Calculated properties

At the r²SCAN+rVV10 level, Ba6Ag2Al (Fmmm) shows a saturation magnetization of 0.001 T and a spin polarization ratio at the Fermi level of -3 %.
According to HSE06 + SOC, electrons in YAlWO6 (P-31c) has a maximum PF/τ at room temperature with a Seebeck coefficient of at least 100 μV/K in magnitude of 4.7 ×10¹⁰ W/(m K² s).
At the r²SCAN level, Y2AgZn7 (P-4m2) shows a mean Bader charge on yttrium atoms of 1.71 e, a mean Bader charge on silver atoms of -0.64 e and a mean Bader charge on zinc atoms of -0.40 e.
When SnI2 (C2/m) is measured, the surface ionisation energy is 5.64 eV (film, UPS). According to r²SCAN+rVV10, a (2 0 1)-oriented surface of tin diiodide (SnI2) (C2/m) (top layer I, then I and Sn, from the bulk band edges) has a surface ionisation energy of 5.71 eV.
At the HSE06 level, the Si-vacancy pair (SiGa–VGa) in hexagonal gallium(III) nitride shows a pairing energy for Si_Ga^{•} + V_Ga^{×} → (Si_Ga–V_Ga)^{•} (positive means attraction) of 0.46 eV, a pairing energy for Si_Ga^{•} + V_Ga′ → (Si_Ga–V_Ga)^{×} (positive means attraction) of 0.94 eV, a pairing energy for Si_Ga^{•} + V_Ga′′ → (Si_Ga–V_Ga)′ (positive means attraction) of 1.29 eV and a pairing energy for Si_Ga^{•} + V_Ga′′′ → (Si_Ga–V_Ga)′′ (positive means attraction) of 1.65 eV.
At the r²SCAN level, Ba3Ga2Si3 (Cmcm) shows an interband part of Im ε(ω) at a photon energy of 0.5 eV of 42, an interband part of Im ε(ω) at a photon energy of 0.75 eV of 27, an interband part of Im ε(ω) at a photon energy of 1 eV of 17, an interband part of Im ε(ω) at a photon energy of 1.25 eV of 13, an interband part of Im ε(ω) at a photon energy of 1.5 eV of 13 and an interband part of Im ε(ω) at a photon energy of 2 eV of 12.
According to r²SCAN + SOC, C16H22N2 (P-1) has a spin-splitting energy ΔE (VB) of 0.00 meV, a spin-splitting parameter α of the valence band of 0.00 eV Å, a magnitude of the conduction-band spin splitting of 0.00 meV and a CB spin-splitting coefficient α of 0.00 eV Å.
According to r²SCAN, Mg2TiIn4 (I4/mmm) has a g(E_F) of 0.28 per eV per atom.
At the r²SCAN+rVV10 with HSE06 band edges level, a Si-site vacancy (VSi) in olivine-type Ca2SiSe4 (remark: further charges may be stable) shows a number of unpaired electrons (q = +2) of 0.00, a number of unpaired electrons (q = +1) of 1, a number of unpaired electrons (q = 0) of 0.00, a number of unpaired electrons (q = -2) of 0.00, a number of unpaired electrons (q = -3) of 1 and a number of unpaired electrons (q = -4) of 0.00.
At the r²SCAN and HSE06 level, NaNd2RuO6 (P21/c) shows a static dielectric constant κ of 17.4.
According to HSE06, the Cl-H pair (Cl_O–H_i) in monoclinic zirconium dioxide (P21/c) has a metastable (0/+) donor level above the valence band of 3.01 eV and a metastable (0/+) donor level below the conduction band of 2.20 eV.
According to r²SCAN, ScHf4Rh5 (P4/mmm) has a Re(ε) at 633 nm of -3.9 and an imaginary part of the dielectric function at 633 nm of 7.2.
At the HSEsol level, Cs2P4O11 (P21212) shows a magnetic moment of 0.00 Bohr magnetons per atom.
According to PBEsol, TiRhCoPb (R3m) (on the lattice of TiRhCoSn) has a mean nearest-neighbor separation of 2.654 Å and a mean distance between the lead site and the 8 closest atoms of 2.667 Å.
According to AM05, RuBC (P21/m) (superlattice period 2 + 2) has an electronic density of states near the Fermi level (within about 0.4 eV) of 0.421 states/eV per atom.
According to r²SCAN, Zn35NbO36 (Cm) has a volume per atom of 12.0 A^3/atom.
At the PET-OMat-S (machine-learned potential) level, Ta3C (Cmcm) shows a volume per atom of 14.6 A^3/atom.
At the PBEsol level, Ag2BiGaS4 (I-42m) (remark: doubtful) shows a static dielectric constant κ of 14.7.
According to HSE06, RbKNaP (P63mc) has a density of 2.284 g/cm3, a mean nearest-neighbor separation of 3.255 Å, a unit-cell parameter a of 5.249 Å, a unit cell dimension c of 10.88 Å and a mean distance between the phosphorus site and the 3 closest atoms of 3.031 Å.
At the r²SCAN level, the Mg2TaN3(1 0 0) surface (Cmc21) shows a surface ionisation energy of 4.90 eV.
At the r²SCAN level, Ba3Ir4Zn4 (I-43m) shows an interband part of Im ε(ω) at a photon energy of 0.5 eV of 23, an interband part of Im ε(ω) at a photon energy of 0.75 eV of 23, an interband part of Im ε(ω) at a photon energy of 1 eV of 38, an interband part of Im ε(ω) at a photon energy of 1.25 eV of 54, an interband part of Im ε(ω) at a photon energy of 1.5 eV of 41 and an interband part of Im ε(ω) at a photon energy of 2 eV of 18.
At the r²SCAN level, Sr2Au7Ga2 (C2/m) shows an intraband plasma frequency of 4.89 eV, a root-mean-square Fermi velocity of 7.11 ×10⁵ m/s, a ρ·λ of 16.3 ×10⁻¹⁶ Ω m², a smallest intraband plasma frequency of 3.23 eV, a max. plasma freq. of 5.74 eV and a resistivity–mean free path product along the best axis of 12.3 ×10⁻¹⁶ Ω m².
At the DD-RSH-CAM level, Ga on Li's site in ferroelectric LiNbO3 (R3c) (remark: further charges may be stable) shows an emission linewidth at room temperature for hole capture by the +1 charge state of 0.68 eV.
According to r²SCAN, Sr2TiO(PO4)2 (Cc) has a mean Bader charge on strontium atoms of 1.70 e, a mean Bader charge on titanium atoms of 2.38 e, a mean Bader charge on phosphorus atoms of 3.87 e and a mean Bader charge on oxygen atoms of -1.50 e.